Simulation summary

Q: What does r²SCAN give for a (20-1)-oriented GaCoFe3 surface in Cm, monoclinic?
A: The γ_surf is 2.00 J m⁻².

Q: What does GGA-PBEsol give for SrRh2B2 in I4/mmm?
A: The D_calc is 6.71 g/cc, the signed distance to the hull of all other phases (positive above) is 29 meV/atom and the density of states at the Fermi energy is 0.15 per eV per atom.

Q: What does r²SCAN with HSE06 band edges give for Be on B's site in cristobalite-type BPO4 in I-4 (remark: further charges may be stable)?
A: The full width at half maximum of the emission band at 300 K for electron capture at charge 0 is 0.97 eV.

Q: What does r²SCAN give for Cu6LaGe2 in P4/mmm, tetragonal?
A: The colour parameter L* is 81, the CIELAB a* is 0.00, the colour coordinate b* is 7 and the CIELAB chroma C* is 7.

Q: What does r²SCAN give for CdBaF4 in Cmc21, orthorhombic?
A: The E_f is -3.31 eV/atom.

Experimentally, Ga0.25Al0.75N (alloy, P63mc) has a band gap of 5.2 eV (film, doped, 295 K, photoluminescence).
Task: estimate the r²SCAN result for ordered Ga0.25Al0.75N in R-3m, rhombohedral (+1.5% uniaxial strain along [1-100]).
Answer: theoretical direct band gap 4.466 eV

Q: What does r²SCAN with HSE06 band edges give for the N_O defect in SbP5O14 in Pnma, orthorhombic (site 8d at 0.12 0.5 0.68, in the growth that favours it most) (remark: further charges may be stable)?
A: The ΔEf(q = 0) with the Fermi energy at the VBM is 2.46 eV and the ΔEf(q = -1) with the Fermi energy at the VBM is 3.63 eV.

Task: estimate the r²SCAN + spin-orbit coupling result for Ca2Ba2P2O in I4/mmm, tetragonal (remark: The undoped crystal's own electrons and holes change the coefficient by 10 μV/K or more up to 10¹⁸ per cm³ at 900 K, and the second set's often at heavier doping and lower temperature too. Those values hang on the gap, and on giving electrons and holes the same relaxation time. r2SCAN usually makes a gap too narrow. HSE06 gives these bands a gap of 1.09 eV).
Answer: undoped electrical conductivity over relaxation time along the a axis at 600 K 0.0033 ×10¹⁸ per Ω m s, undoped electrical conductivity over relaxation time along the a axis at 900 K 0.072 ×10¹⁸ per Ω m s, σcc/τ at zero doping and T = 600 K 0.00053 ×10¹⁸ per Ω m s and σcc/τ at zero doping and T = 900 K 0.011 ×10¹⁸ per Ω m s

Task: estimate the r²SCAN+rVV10 result for a (010)-oriented Fe2BaSe3 surface in Pmc21, orthorhombic (Se-terminated, with Se and 2 Fe beneath).
Answer: out-of-plane displacement of outer selenium atoms (positive away from the slab centre) -0.29 Å

Q: What does r²SCAN+U give for CrK2CsF6 in P21/c, monoclinic?
A: The magnetization M is 0.30 μ_B/atom.

Task: estimate the r²SCAN result for Ir2PrGe2 in P4/nmm, tetragonal.
Answer: interband part of Im ε(ω) at a photon energy of 0.5 eV 40, interband part of Im ε(ω) at a photon energy of 0.75 eV 30, interband part of Im ε(ω) at a photon energy of 1 eV 41, interband part of Im ε(ω) at a photon energy of 1.25 eV 27, interband part of Im ε(ω) at a photon energy of 1.5 eV 26 and interband part of Im ε(ω) at a photon energy of 2 eV 18

In the lab, SnVNi2 (Fm-3m) shows a volume of 13.74 Å³/atom (diffraction).
Task: estimate the BLYP result for full-Heusler SnVNi2.
Answer: average volume per atom 14.6 Å³/atom

Task: estimate the r²SCAN result for sigma-phase AlTa2 (at 300 K).
Answer: median heat-carrier speed in the least thermally conductive direction 1.9 km s⁻¹ and median relaxation time τ of the heat carriers in the most thermally resistive direction 57 ps

Task: estimate the r²SCAN+rVV10 result for C26H32Cl2N4NiO2 in P-1, triclinic.
Answer: hull distance 122 meV/atom, cohesive energy of the solid 4.80 eV/atom and D_calc 1.58 g/cc

Q: What does r²SCAN give for ZnAu3Ba2 in Fmmm, orthorhombic?
A: The Drude plasma frequency is 4.05 eV, the r.m.s. Fermi speed is 4.92 ×10⁵ m/s, the resistivity–mean free path product (ρλ) is 17.2 ×10⁻¹⁶ Ω m², the minimum plasma frequency is 2.94 eV, the max. plasma freq. is 4.59 eV and the ρλ product along the best axis is 14.3 ×10⁻¹⁶ Ω m².

Task: estimate the GGA-PBEsol result for a (010)-oriented Au2BaGeTe4 surface in I222, orthorhombic (4.0 Å film).
Answer: γ_surf 0.22 J m⁻²

Q: What does r²SCAN+rVV10 give for YCe2Cs3S6 in C2/m, monoclinic?
A: The E_f is -2.14 eV/atom.

Q: What does GLLB-SC give for ordered Cd0.5Hg0.25Zn0.25Te in P-4m2, tetragonal?
A: The directionally averaged hole effective mass (harmonic mean) is 0.145 m_e.

Task: estimate the r²SCAN result for the (10-1) surface of UCr5P3 in P21/m (ending in U over 2 Cr).
Answer: WF 3.18 eV

Task: estimate the r²SCAN+rVV10 result for MoN(10-10) on top of NaLuS2(10-14).
Answer: shortest distance across the interface 2.28 Å and interfacial dipole 1.54 eV

Q: What does r²SCAN give for Sn2Ca6NH in Fm-3m, cubic?
A: The hull distance is 0.0 meV/atom, the cohesive energy of the solid is 3.54 eV/atom, the D_calc is 3.46 g/cc and the DFT+SOC formation energy is -0.924 eV/atom.

Q: What does r²SCAN shifted to the HSE06 gap give for RaSi7P10 in P1, triclinic?
A: The theoretical offset of the absorption onset above the band gap is 0.29 eV, the direct absorption onset at α = 10 μm⁻¹ is 2.61 eV, the direct-transition absorption coefficient α(589 nm) is 3.9 per μm and the ideal solar conversion efficiency of a 0.5 micron thick PV cell without phonon-assisted absorption is 22.9 %.

Q: What does r²SCAN+rVV10 with HSE06 band edges give for the Ti2C(100)/ScPdSb(100) interface (remark: this method failed a lab check: a barrier's change between two metals on one substrate)?
A: The electron Schottky barrier is 0.42 eV and the hole Schottky barrier is -0.02 eV.

Q: What does r²SCAN+rVV10 with HSE06 band edges give for P2/c LuTaO4(010) on P63/mmc MoSe2(0001)?
A: The hole barrier from the film into the substrate is -3.64 eV and the electron barrier from the substrate into the film is 0.663 eV.

Q: What does r²SCAN give for a (110)-oriented Ge2ON2 surface in Cmc21, orthorhombic (GeN-terminated, with O beneath, from the bulk band edges)?
A: The surface ionization energy is 7.28 eV.

Task: estimate the r²SCAN result for Ru4Y2Ge3P in P4mm, tetragonal (remark: metallic, and in good metals electrons carry most of the heat).
Answer: Pugh's ductility index (B/G) 1.95, longitudinal sound velocity vL 5.63 km s⁻¹, transverse acoustic velocity 3.10 km s⁻¹, Debye-averaged speed of sound 3.46 km s⁻¹, θD 400 K and minimum lattice contribution to the thermal conductivity 0.99 W/(m·K)

Q: What does PET-OMat-S (machine-learned potential) give for the (100) surface of V8Ir in I4/mmm (8.9 Å film)?
A: The γ_surf is 2.85 J m⁻².

Q: What does r²SCAN+U give for FeNiMg14O16 in P4/mmm, tetragonal?
A: The average Mg Bader charge is 1.74 e, the average Ni Bader charge is 1.24 e, the average Fe Bader charge is 1.39 e and the average O Bader charge is -1.69 e.

Task: estimate the r²SCAN result for MgZr3Al in Cmcm.
Answer: average Mg Bader charge 1.32 e, average Zr Bader charge 0.03 e and average Al Bader charge -1.41 e

Q: What does r²SCAN+rVV10 with HSE06 band edges give for the O_i defect in Ge3Sb2O9 in P63/m, hexagonal (in the growth that favours it most) (remark: further charges may be stable)?
A: The ΔEf(q = 0) with the Fermi energy at the VBM is 3.81 eV, the ΔEf(q = -1) with the Fermi energy at the VBM is 4.36 eV and the ΔEf(q = -2) with the Fermi energy at the VBM is 6.18 eV.

Q: What does HISS give for SnGe4C in Imm2 (at 3 GPa)?
A: The density of states N(E) averaged over approximately EF ± 0.2 eV is 0.033 states/eV per atom.

Q: What does LDA give for InB3N4 in P-43m, cubic (remark: doubtful: it includes the strain energy of another functional's geometry)?
A: The E_f is -0.55 eV/atom.